formula, space group, system, theory, remark, result, lab value
dysprosium oxysulfide, P3̄m1, -, DFT-r2SCAN, -, mean polar LO phonon energy 58 meV, -
Mg₆GeO₈, Fm3̄m, "substitutional Cl on the O site (ClO), site multiplicity 24, Wyckoff letter e, coordinates 0.23 0 0", r2SCAN with HSE06 band edges, further charges may be stable, free-to-bound emission linewidth at 300 K (hole capture in charge state -1) 0.78 eV, -
zinc molybdate, P2₁/c, "biaxial ε∥ = -1%, (001) plane", DFT (LDA), -, calculated minimum vertical band gap 4.213 eV, "unstrained ZnMoO4 (wolframite, P2/c): band gap = 3.22 eV"
gallium nitride, -, F in an interstitial position adjacent to substitutional Fe on the Ga site (Fᵢ–Fe_{Ga}), DFT-HSE06, Fe_Ga–F_i can rearrange into a lower defect, net magnetic moment of the defect with charge 0 4 Bohr magnetons; net magnetic moment of the defect with charge -1 5 Bohr magnetons, -
intermetallic SrPdGaSn, R3m, -, DFT-r2SCAN, "metallic, and in good metals electrons carry most of the heat", B/G 2.17; longitudinal sound velocity vL 3.89 km s⁻¹; transverse sound velocity 2.08 km s⁻¹; average elastic wave velocity vm 2.33 km s⁻¹; Debye temperature θD 237 K; minimal lattice thermal conductivity (k_min) 0.53 W/(m K), -
half-Heusler TiNiSn, F-43m, -, DFT-r2SCAN, -, second-order elastic constant C11 247 GPa; second-order elastic constant C12 82.7 GPa; second-order elastic constant C44 73.1 GPa, -
amorphous Si60B30Al10 oxynitride with 17% N, -, -, r2SCAN with HSE06's shift, a learned potential made the glass, calculated Tauc bandgap Eg 5.741 eV; real part of the refractive index at 633 nm 1.577, -
intermetallic NbV₄Pt₅, P4/mmm, "substitutional Au on the Pt site (Au_{Pt}) (site 3 of 3), 20% Au-doped", DFT-HSE06, -, density of states within about 0.4 eV of the Fermi energy 0.520 states/eV per atom, -
CeIrAl4Si2, P4/mmm, -, DFT-PBEsol, -, a 4.219 angstrom; cell length c 7.883 angstrom; mass density 5.875 g/cc; mean NN distance 2.524 angstrom, "a = 4.233, c = 8.035 Å (single crystal, 295 K, single-crystal X-ray diffraction)"
platinum tin antimonide (Pt₅SnSb), P4/mmm, at 6 gigapascals, BLYP, -, calculated bandgap energy 0.0 eV, -
BeSiSb2, I-42d, -, DFT-HSE06, -, calculated direct band gap 1.36 eV, -
InSb₂Te₂Se₂, P2/m, -, r2SCAN+D3(BJ), -, calculated bandgap energy 0.0 eV, -
Fe₆SiB₂, Immm, -, DFT-r2SCAN, -, log-log slope of magnetic moment versus volume 1.21; bulk modulus 182 GPa, -
barium manganese hafnium oxide (Ba₃Mn₂HfO₉), P6₃/mmc, -, r2SCAN+U, -, bulk modulus B0 147 GPa, -
RbGe₂VCl₈, P1̄, -, DFT-HSE06, -, calculated bandgap energy 2.4 eV, -
silver gold gallium sulfide (AgAuGa₂S₄), I4̄, -, DFT-r2SCAN, -, nearest-neighbour bond length d(Ga–S) 2.29 angstrom; nearest-neighbour bond length d(Au–S) 2.52 angstrom; nearest-neighbour bond length d(Ag–S) 2.54 angstrom, -
LiCrPO4, P21/m, -, r2SCAN+U, -, "c-axis hole mass mh,c 4.7 m₀; b-axis hole mass mh,b 13 m₀", -
strontium aluminum phosphide (Sr₃Al₂P₄), C2/c, -, DFT-r2SCAN, -, mass density 3.26 g/cc; energy relative to competing phases -48 meV atom⁻¹; cohesive energy 4.09 eV/atom, -
monoclinic gallium telluride, C2/m, -, DFT-PBE, -, a 18.996 angstrom; b 4.140 angstrom; cell length c 11.141 angstrom; interaxial angle β 109.45 °, "a = 17.404, b = 4.077, c = 10.456 Å (on the paper's own axes)"
cesium copper cadmium bromide (Cs₂CuCdBr₆), I4/mmm, -, DFT-HSE06, -, calculated bandgap energy 1.6 eV, -
Ca3GaN, Pm-3m, -, DFT-r2SCAN, -, bulk modulus B0 55 GPa, -
thallium copper tantalum sulfide (Tl₃Cu₃Ta₂S₈), C2, -, DFT-r2SCAN, -, V/N 25 Å³ per atom, -
Sr3NiO4, Pm-3m, -, DFT-PBEsol, not the ground state, V/N 15 Å³ per atom, -
silver boride (AgB), P3̄m1, -, DFT-PBEsol, -, formation enthalpy 0.4 eV/atom, -